Calculated properties

ordered W0.5Mo0.5Se2 [C2/m, monoclinic], ultrathin sheet, 2 layers thick / MACE-MPA-0+D3(BJ) (machine-learned potential) / cleavage energy: 0.51 J/m2
Tl2CsBr3 [P-3m1, trigonal] / hybrid DFT (HSE06) / computed band gap: 3.86 eV
Al2TaTi [I4/mmm, tetragonal] / PET-OMAD-S (machine-learned potential) / bulk modulus: 130 GPa
KCuHfSe3 [Cmcm], gap: HSE06, wavelength: 589, thickness: 500 / r²SCAN+rVV10 / computed Kane energy of the transition across the least direct gap: 0.19 eV
BeYbF4 [I41/a, tetragonal] / hybrid DFT (HSE06) / computed least direct gap: 3.38 eV
La2O2(TeO3) [P-1] / DFT (PBE) / density: 5.74 g/cm³ / energy above competing phases: -18 meV/atom / cohesive energy: 5.93 eV/atom
ErSi [Cmcm] / DFT (PBE) / density: 7.73 g/cm³ / energy above competing phases: -81 meV/atom / states at Fermi level: 0.50 per eV per atom; vs observed: density = 7.852 g/cm³ (TlI type, X-ray)
B2 MgLa [Pm-3m], +1% uniaxial strain along [001] / PET-OMat-S (machine-learned potential) / volume: 31.3 Å³/atom; vs observed: unstrained MgLa (Pm-3m): volume = 31.05 Å³/atom (diffraction)
monoclinic InSe / r²SCAN+rVV10 / mean mass of the heavier carrier: 0.34 mₑ
Zn2RaLi2O4 [C2/m, monoclinic] / DFT (PBEsol) / net magnetic moment: 0.00 μB/atom
AlCuMg [Pnma, orthorhombic] / r²SCAN+rVV10 / formation energy: -0.15 eV/atom
ZrSiC2 [P3m1] / PBE0 / computed smallest direct gap: 2.173 eV
Na7NbSiSe8 [P-4] / DFT (r2SCAN) / density: 3.38 g/cm³ / energy above competing phases: 38 meV/atom / cohesive energy: 3.40 eV/atom
ordered Mg0.5Zn0.5O [P-6m2, hexagonal] / DFT (PBE) / lowest optical phonon at the zone centre (negative if imaginary): 192.9 cm⁻¹
HgZn2SSe2 [I-4m2] / DFT (PBEsol) (remark: without LO-TO splitting) / highest zone-center phonon frequency: 279 cm-1
KVO2(OH) [Pm] / r²SCAN+rVV10 / density: 3.83 g/cm³ / energy above competing phases: 159 meV/atom / cohesive energy: 4.83 eV/atom / states at Fermi level: 0.16 per eV per atom
Rh2Ta7Lu [P4/mmm, tetragonal] / DFT (r2SCAN) / volume: 17.6 Å³/atom
Mn2AsF [P-6m2, hexagonal] / DFT (r2SCAN) / density: 5.06 g/cm³ / cohesive energy: 3.48 eV/atom / states at Fermi level: 0.09 per eV per atom
Tl2Rh3Lu [P-3m1, trigonal] / DFT (r2SCAN) / density: 13.97 g/cm³ / cohesive energy: 4.54 eV/atom / states at Fermi level: 0.62 per eV per atom
NO2ClF2 [P-1, triclinic] / an optimally tuned hybrid / computed band gap: 7.81 eV
ThK2O3 [C2/m, monoclinic] / DFT (r2SCAN) / binding energy of a hydrogen-like donor: 65.12 meV / orbital radius of a hydrogen-like donor: 8.5 Å / static permittivity that screens a point charge: 13.4
ReLaPO [P4/nmm, tetragonal] / isotropic Eliashberg theory in PBEsol / superconducting temperature by isotropic Eliashberg theory: 4.3 K
marcasite-type RuAs2, P = 4 GPa / DFT (PBEsol) / lowest optical phonon at the zone centre (negative if imaginary): 130.6 cm⁻¹ / mean lattice thermal conductivity at 300 K: 40.98 W/(m K) / mean lattice thermal conductivity at 300 K with a single isotope of each element: 43.64 W/(m K); vs observed: RuAs2 (Pnnm) at ambient pressure: thermal conductivity = 16 W/(m K) (polycrystal, 295 K, laser flash)
ordered SnSe0.5S1.5 [R-3m, rhombohedral] / hybrid DFT (HSE06) / computed least direct gap: 1.62 eV